crystal & symmetry & case & theory & remark & result & experiment \\
\hline
ordered In0.75Ga0.25P0.75As0.25 & Cm & +2.4% biaxial strain in the (001) plane & HSE06 hybrid DFT & - & frequency of the lowest Γ-point optical mode (negative values denote imaginary frequencies) 57.47 1/cm & - \\
Al1 Cr1 S3 & Pnma & at 600 K & r2SCAN meta-GGA & - & lattice contribution to the thermal conductivity along a within one grain of size 100 nm 2.5 W m⁻¹ K⁻¹; b-axis lattice thermal conductivity of a single 100 nm grain 14 W m⁻¹ K⁻¹; κ_L along c in a single 100 nm grain 2.8 W m⁻¹ K⁻¹ & - \\
O7 Rh2 Sc2 & Fd-3m & - & r2SCAN meta-GGA & - & volume scaling exponent of the magnetic moment 0.03; bulk modulus under hydrostatic loading 222 GPa & - \\
LaAuZn & Pnma & - & r2SCAN meta-GGA & - & mean Bader atomic volume of lanthanum 22.4 Å^3; mean Bader atomic volume of gold 28.3 Å^3; mean Bader atomic volume of zinc 17.7 Å^3 & - \\
a-Si0.69B0.31OxNy (N/(N+O) = 0.45) & - & - & r²SCAN+rVV10 & a learned potential made the glass & average Born effective charge of B 2.03 e; average Born effective charge of N -2.06 e; average Born effective charge of O -1.75 e; average Born effective charge of Si 3.24 e & - \\
Yb2(C2O4)(HPO3)2·4H2O & P-1 & - & r2SCAN meta-GGA & - & occupation n_5d per Yb atom 1.1; occupied Yb 5d band center relative to the valence band maximum -3.68 eV; occupation n_4f per Yb atom 13; occupied Yb 4f band center relative to the valence band maximum -1.31 eV; occupation n_1s per H atom 0.5; occupied H 1s band center relative to the valence band maximum -5.59 eV & - \\
Ni1 O24 P6 Sb3 & R3 & - & r²SCAN+U & - & m_e* in the ab plane 38 m0 & - \\
Cl3 I1 & P-1 & - & rVV10 & without LO-TO splitting & highest Γ-point phonon frequency 313 1/cm & - \\
MnIn4 & Im-3m & - & r2SCAN meta-GGA & - & calculated E_gap 0.00 eV & - \\
Cu1 Ge1 Rh1 S4 & Imma & at 300 K & r2SCAN meta-GGA & - & lattice thermal conductivity 12 W m⁻¹ K⁻¹; isotopically pure lattice thermal conductivity 12 W m⁻¹ K⁻¹; lattice thermal conductivity including grain-boundary scattering (100 nm grains) 5.2 W m⁻¹ K⁻¹; lattice thermal diffusivity 5.5 mm²/s; isochoric heat capacity per unit volume 2.12 MJ/(m³ K); heat-capacity-weighted anharmonic linewidth-to-frequency ratio in percent 0.96 & - \\
Mo1 Nb1 W4 & C2/m & -3% uniaxial strain along [010] & MACE-MPA-0 (machine-learned potential) & - & frequency of the lowest Γ-point optical mode (negative values denote imaginary frequencies) 139.3 1/cm & - \\
Ge1 Te2 & I-42d & - & r²SCAN+rVV10 and r²SCAN & - & position of the strongest Raman peak 125 1/cm; percentage share of the strongest Raman line in the spectrum's area 77; scattering efficiency of the strongest Raman-active phonon 77000 ×10⁻⁹ per cm per sr; sum of the scattering efficiencies of all Raman lines 100000 ×10⁻⁹ per cm per sr; mean ε_∞ 10.90 & - \\
Ba1 O4 Te1 & P21/c & - & r²SCAN + SOC & - & spin-splitting energy ΔE (VB) 0.00 meV; spin-splitting parameter α of the valence band 0.00 eV Å; conduction-band spin splitting Δ_c 0.00 meV; spin-splitting parameter α of the conduction band 0.00 eV Å & - \\
Cs1 Se3 Tm1 Zn1 & Cmcm & Mg_{Tm} & r²SCAN+rVV10 with HSE06 band edges & further charges may be stable & E_ZPL (electron capture, initial charge 0) 2.43 eV; lattice relaxation energy for electron capture by the 0 charge state 0.90 eV; mean phonon energy ħω for electron capture at q = 0 18 meV; Huang–Rhys factor S (lower bound, electron capture, q = 0) 50.4; classical energy barrier to non-radiative electron capture by the defect in charge state 0 0.65 eV; vertical emission energy for radiative electron capture by the 0 state 1.53 eV & - \\
Rb8 S1 Sb2 & Immm & recoil-free γ-ray resonance absorption by antimony-121 & r²SCAN+rVV10 & - & isomer shift (IS) at the Sb site relative to InSb 1.03 mm/s; quadrupole coupling eQV_zz at the Sb site 2.62 mm/s; antimony electric field gradient (V_zz) -5.98 ×10²¹ V/m²; Sb-site field-gradient asymmetry parameter 0.53 & - \\
ordered K0.5Na0.5GaSi & P4mm & - & r2SCAN meta-GGA & - & density ρ 3.049 g/cc; average nearest-neighbour interatomic distance 2.785 angstrom; a-axis length 4.181 angstrom; unit-cell edge length c 8.031 angstrom; mean distance between the gallium site and the 4 closest atoms 2.584 angstrom & - \\
Cr2 Cu2 O7 & C2/c & - & r²SCAN+U & - & Cu atomic magnetic moment μ(Cu) 0.50 μB; Cr atomic magnetic moment μ(Cr) -0.63 μB & - \\
SrGa2B2O7 & Cmcm & - & r²SCAN with the gap of HSE06, with independent particles & - & imaginary part of the film's refractive index at 193 nm 0.07; real part of the film's complex refractive index at 193 nm 1.99 & - \\
Bi1 O6 Sr2 V1 & Cmc21 & at 300 K & r2SCAN meta-GGA & - & median v_g (heat carriers, highest-κ direction) 1.9 km s⁻¹; median heat-carrier lifetime in the most thermally conductive direction 4.5 ps & - \\
CaAgSn & P-6m2 & - & r2SCAN meta-GGA & - & σ_abs/V for a small spherical nanoparticle in water at λ = 400–700 nm 17 μm²/μm³; σ_abs/V for a small spherical nanoparticle in water at λ = 700–1350 nm 5.4 μm²/μm³ & - \\
tetragonal HfO2(001) with a tetragonal BaSrTi2O6(110) [perovskite (100)] overlayer & - & - & r²SCAN+rVV10 with HSE06 band edges & - & valence band lineup (BaSrTi2O6 measured from HfO2) 0.96 eV; conduction band lineup (BaSrTi2O6 measured from HfO2) -2.04 eV & - \\
Fe1 Ir4 V5 & P4/mmm & - & r2SCAN meta-GGA & - & mean imaginary part of the interband dielectric function from 800 to 2500 nm 42 & - \\
α-PbO2-type GeO2 & - & +1.5% shear strain between [010] and [100] & DFT (PBEsol) & - & static dielectric constant κ 14.2 & unstrained GeO2 (P42/mnm): static permittivity 14.5 (single crystal, in the basal plane, infrared reflectance) \\
Br4 Hg1 Sn1 Tl2 & C2/m & - & r²SCAN+rVV10 & - & b-axis electron effective mass 0.30 m0; effective mass of electrons at an angle of 13° to the normal of the (100) plane 0.32 m0; electron effective mass along a direction 13° from [001] 0.39 m0 & - \\
Fm-3m MnO(100) on F-43m GaN(100) & - & - & r²SCAN+rVV10 & - & interfacial work of separation 2.17 J/m²; minimum distance across the interface d_min 2.02 angstrom; dipole-induced potential shift at the interface -0.686 eV & - \\
Gd1 Mo1 O5 & P21/c & - & r2SCAN meta-GGA & - & density-of-states mass of conduction electrons 5.5 m0; effective density of states in the conduction band at 300 K 3.3e+20 cm⁻³; energy distance to the next-lowest conduction band with the same spin orientation 0.00 eV; effective mass of a hole (m*_h) 12 m0; valence-band density-of-states effective mass 18 m0; effective density of states in the valence band at 300 K 1.9e+21 cm⁻³ & - \\
Cd1 In2 Se4 & I4/m & - & DFT (PBEsol) & - & frequency of the lowest Γ-point optical mode (negative values denote imaginary frequencies) 49.54 1/cm & - \\
Ca3 Mn1 N3 & P63/m & - & r2SCAN meta-GGA & - & ΔH_f -1.02 eV per atom & - \\
Fe2BiSbO8 & Immm & - & DFT-LDA & - & net magnetic moment μ 0.00 Bohr magnetons per atom & - \\
Ga1 Pd1 Ru1 Zr1 & I-4m2 & - & r2SCAN meta-GGA & - & σ_abs/V for a small spherical nanoparticle in water at λ = 400–700 nm 11 μm²/μm³; σ_abs/V for a small spherical nanoparticle in water at λ = 700–1350 nm 4.6 μm²/μm³ & - \\
cubic Ge(100) with a cubic KHgF3(100) overlayer & - & - & r²SCAN+rVV10 with HSE06 band edges & - & valence band lineup (KHgF3 measured from Ge) -2.29 eV; conduction band lineup (KHgF3 measured from Ge) -0.790 eV & - \\
Al2 Pd9 Ta1 & P4/mmm & - & r2SCAN meta-GGA & - & 11 component of the elastic stiffness tensor in Voigt notation 257 GPa; 12 component of the elastic stiffness tensor in Voigt notation 165 GPa; 13 component of the elastic stiffness tensor in Voigt notation 159 GPa; 33 component of the elastic stiffness tensor in Voigt notation 245 GPa; 44 component of the elastic stiffness tensor in Voigt notation 105 GPa; 66 component of the elastic stiffness tensor in Voigt notation 109 GPa & - \\